Task: estimate the PBE result for BaIBr (space group Pnma, No. 62).
Answer: net spin moment 0.00 μB/atom

Q: What does PET-MAD-S 1.6 (machine-learned potential) give for AgCuSi (space group P6_3/mmc, No. 194)?
A: The lowest Γ-point phonon frequency excluding acoustic modes (imaginary reported as negative) is -111.9 1/cm.

Q: What does r2SCAN+rVV10 give for KTaS3 (space group Cc, No. 9)?
A: The volumetric mass density is 4.09 g/cm3, the decomposition energy ΔEd (compound minus competing phases) is 19 meV/atom and the E_coh is 5.00 eV per atom.

Task: estimate the r²SCAN result for NaSr2SbO (space group P4/mmm, No. 123).
Answer: effective hole mass mh* along the direction of largest mass 0.71 m_0, separation ΔE between the top valence band and the next lower band at the hole band edge 0.31 eV, minimum energy separation to the next conduction band for states near the CBM 1.37 eV, minimum energy spacing between the highest and second-highest valence bands near the band edge 0.23 eV, energy separation between the CBM and the opposite-spin conduction band edge 0.00 eV and abs(Ev↑ − Ev↓) 0.00 eV

Q: What does r²SCAN give for Ti2NbB6 (space group P6/mmm, No. 191)?
A: The bulk modulus K is 274 GPa.

Task: estimate the HSE06 result for Rb2At6IBr (space group P1, No. 1).
Answer: calculated band gap Eg 2.07 eV

As measured, unstrained CaF2 (fluorite, Fm-3m) has a highest zone-centre phonon of 323 cm⁻¹ (single crystal, 300 K, Raman spectroscopy).
Task: estimate the PBEsol result for fluorite CaF2 ((001) in-plane biaxial strain of -1%) (remark: without LO-TO splitting).
Answer: ω_max(Γ) 332 1/cm

Q: What does r²SCAN give for Ba2Cd(CN)6 (space group P-3m1)?
A: The net spin moment is 0.00 μB/atom.

Q: What does r2SCAN+rVV10 give for FeRuF6 (space group P321, No. 150)?
A: The max. atomic moment is 3.95 μ_B, the μ_0M_s is 0.00 T and the min(E_non-FM) − EFM is -77 meV per magnetic atom.

Task: estimate the HSE06 result for LiTh3AsO5 (space group P4/nmm).
Answer: calculated band gap Eg 1.60 eV

Task: estimate the r²SCAN result for CeB2C2 (space group Pbam, No. 55).
Answer: net spin moment 0.00 μB/atom

Q: What does r²SCAN give for Li2Pd5F12 (space group C2/m, No. 12)?
A: The volumetric mass density is 5.23 g/cm3, the decomposition energy ΔEd (compound minus competing phases) is 34 meV/atom and the E_coh is 3.55 eV per atom.

Task: estimate the PET-MAD-S 1.6 (machine-learned potential) result for Cu2PBr (space group R3m, No. 160).
Answer: bulk modulus K 59 GPa

Experimentally, CuTe (Pmmn) has a formation enthalpy of -23.6 kJ/mol (powder, 298 K, emf).
Task: estimate the r2SCAN+rVV10 result for CuTe (space group P6_3/mmc, No. 194).
Answer: E_f 0.01 eV per atom

Q: What does r²SCAN give for KLiZnTe2 (space group I-4m2, No. 119)?
A: The calculated band gap Eg is 2.03 eV.

Q: What does PBEsol+DMFT at 600 K with a fixed double counting, paramagnetic give for LiNiH2 (space group R-3m, No. 166) (double counting: fixed, kelvin: 600)?
A: The band gap of the paramagnetic state from DMFT is 0.0 eV, the ratio of the DMFT effective mass to the band mass is 1.3, the Sommerfeld coefficient γ per formula unit from DMFT is 2.4 mJ/(mol K²), the largest long-lived local moment of the paramagnet along a single axis from dynamical mean-field theory is 0.1 μ_B and the largest equal-time local moment along one axis in DMFT is 0.95 μ_B.

Q: What does r²SCAN give for Ba3Al2Si3 (space group P-62m, No. 189)?
A: The volumetric mass density is 3.74 g/cm3, the decomposition energy ΔEd (compound minus competing phases) is 80 meV/atom, the E_coh is 3.82 eV per atom and the density of states at the Fermi energy is 0.39 per eV per atom.

Q: What does LDA give for Hf2Si (space group I4/mcm, No. 140)?
A: The volume per atom is 17.8 Å3/atom.

Task: estimate the r2SCAN+rVV10 result for Mn5Ni4Be2Sb (space group P4/mmm, No. 123) (remark: the magnetic order is undecided).
Answer: net spin moment 0.00 μB/atom

Q: What does PBEsol+DMFT at 600 K give for Ca3Mn2O7 (space group I4/mmm, No. 139)?
A: The magnetic-ion contribution to the states at the poorer edge of the DMFT gap (0 if there is no gap or a wide band sets it) is 59 % and the average long-lived magnetic moment of the Mn atoms from DMFT is 2.9 μ_B.

Task: estimate the PBEsol result for LaIn3Te4 (space group Pm-3m, No. 221).
Answer: Allen–Dynes logarithmic average frequency 6.3 meV, London magnetic penetration depth of the defect-free crystal 64 nm, intrinsic coherence length ξ0 337 nm, relative width of the superconducting gap distribution on the Fermi surface 31 % and λep⟨(ħω)²⟩ 42 meV²

Q: What does r²SCAN give for MoSi (space group P4/nmm, No. 129)?
A: The E_f is -0.37 eV per atom.

Task: estimate the PW91 result for Fe3Si (111) (space group Pm-3m, No. 221) (film thickness 8.3 Å).
Answer: work function 4.84 eV

Task: estimate the r2SCAN+rVV10 result for WMo3Se6Te2 (space group P3m1, No. 156).
Answer: calculated max. energy gap near EF 0.495 eV and calculated HOMO-LUMO energy gap ΔEHL 0.495 eV